[r²SCAN+rVV10] Cl1 Cs1 F3 K1 Sn1 (space group C2/m): volume = 26.5 Å³ per atom
[r²SCAN+U] Cs1 O5 V2 (space group P4/n): enthalpy of formation = -2.46 eV per atom
[r2SCAN] C4 Cr1 Sc2 Ti1 (space group Immm): B_0 = 194 GPa
[PBE+D3(BJ)] SbGaSe2S, sheet, two layers, parallel, Se over Se: interlayer binding energy E_b of the two sheets = 0.357 J m-2
[PBEsol] Al1 C2 Ti1 (space group R-3m): ρ = 4.192 g/cc, average nearest-neighbour interatomic distance = 2.136 Å, a = 3.056 Å, lattice parameter c = 14.53 Å, average distance from the Ti site to its 6 nearest neighbors = 2.132 Å
[r²SCAN+rVV10] SnS2 (space group I-42d): ρ = 3.74 g/cc, energy of cohesion = 3.59 eV per atom; vs lab value: SnS2 (P-3m1): cohesive energy = 3.49 eV per atom (heats of formation); SnS2 (berndtite, P-3m1): density = 4.5 g/cm³ (synthetic)
[PBEsol] ordered Ga₀.₅Al₀.₅P (space group P3m1): G_VRH = 47.76 GPa, E_Hill = 120.8 GPa, stiffness matrix element C11 = 155.9 GPa, stiffness matrix element C12 = 57.03 GPa, stiffness matrix element C13 = 41.01 GPa
[optB88-vdW] La1 Pb2 Pd1 (space group P4/mmm): D(E) averaged from about 0.4 eV below to about 0.4 eV above E_F = 0.622 states/eV per atom, highest Gamma-point phonon wavenumber of the calculated cell = 138.1 cm^-1
[PET-OMat-S (machine-learned potential)] Au1 Ga2 (space group Fm-3m), biaxially strained by -1.5% in the (001) plane: volume = 19.7 Å³ per atom; vs lab value: unstrained Au1 Ga2 (Fm-3m): volume = 18.57 Å³/atom (diffraction)
[Boltzmann equation in r²SCAN] LiRhS2 (space group P-3m1): Tr(κ_L)/3 (r2SCAN, T = 300 K) = 10.4 W m⁻¹ K⁻¹
[r2SCAN] Mn1 Na2 O2 (space group Cccm): volume = 13.4 Å³ per atom
[PET-MAD-S 1.6+D3(BJ) (machine-learned potential)] Cd1 Cl2 (space group R-3m), ultrathin sheet, 2L: cleavage energy E_cl = 0.23 J m-2
[r²SCAN, with polar phonons by Feynman's polaron] NaCl-type CuBr: effective mass of the large hole polaron = 2.324 mₑ
[r2SCAN] Nb1 Ni1 Te2 (space group Pmna): net magnetic moment μ = 0.00 μB/atom
[r2SCAN] TaNbC2 (space group P63/mmc): ρ = 11.10 g/cc, energy of cohesion = 8.02 eV per atom, electronic density of states at the Fermi level N(E_F) = 0.224 per eV per atom
[PBE+D3] Al1 B1 P2 (space group P-4m2), uniaxially strained by -2% along [100]: calculated minimum direct energy gap = 0.541 eV
[HSE06] Ge2 H1 Si1 (space group P-1): calculated minimum direct energy gap = 1.16 eV
[Boltzmann equation in r²SCAN+rVV10] La1 Lu1 Se3 (space group Cmcm), temperature: 300: average κ_lat (r2SCAN+vdW, 300 K) = 2.50 W m⁻¹ K⁻¹, lattice contribution to the thermal conductivity along the least conducting axis at 300 K, calculated by solving the BTE with the r²SCAN functional = 1.84 W m⁻¹ K⁻¹, κ_L,max/κ_L,min at 300 K (r2SCAN, BTE) = 1.86, mean relative spectral width of the phonon modes at 300 K from Boltzmann transport theory at the r²SCAN level = 1.4 %, ratio of coherence conductivity κ_c to total lattice thermal conductivity κ_L at 300 K (BTE with the r2SCAN functional) = 5 %
[r²SCAN, static, by perturbation theory] As2 H4 O9 Ti1 (space group I4): d_powder(ω = 0) = 4.83 pm/V, maximum static nonlinear optical coefficient d over all directions for parallel polarisations = 7.45 pm/V
[PBEsol] LaB6 (space group Pm-3m): resistivity ρ at 300 K = 6.9 μΩ cm; vs lab value: resistivity = 15 μΩ cm (CaB6 type)
[the Bethe-Salpeter equation (on r²SCAN's bands)] Cl2 Hg1 (space group Pnma): E_b^BSE (lowest singlet exciton) = 0.601 eV, E(first bright exciton) − E(S_1) = 330 meV, singlet–triplet energy gap ΔE_ST = 321.8 meV
[PBEsol, for the best-conducting or the mean polarisation] Be2 Pt1 Ru1 (space group Fm-3m), wavelength: 633, thickness: 10: lowest plasmon energy ħω_p (highest-conductivity or averaged polarization) = 10.92 eV
[r2SCAN] Ge2 H6 Mg6 Ni1 (space group P-3m1): ρ = 3.06 g/cc, energy relative to competing phases = 87 meV/atom, energy of cohesion = 2.66 eV per atom, electronic density of states at the Fermi level N(E_F) = 0.08 per eV per atom
[PBEsol+DMFT at 600 K with a fixed double counting] Co1 Ir1 Mn1 Si1 (space group F-43m), double counting: fixed, kelvin: 600: magnetic-ion contribution to the states at the poorer edge of the DMFT gap (0 if there is no gap or a wide band sets it) = 0.0 %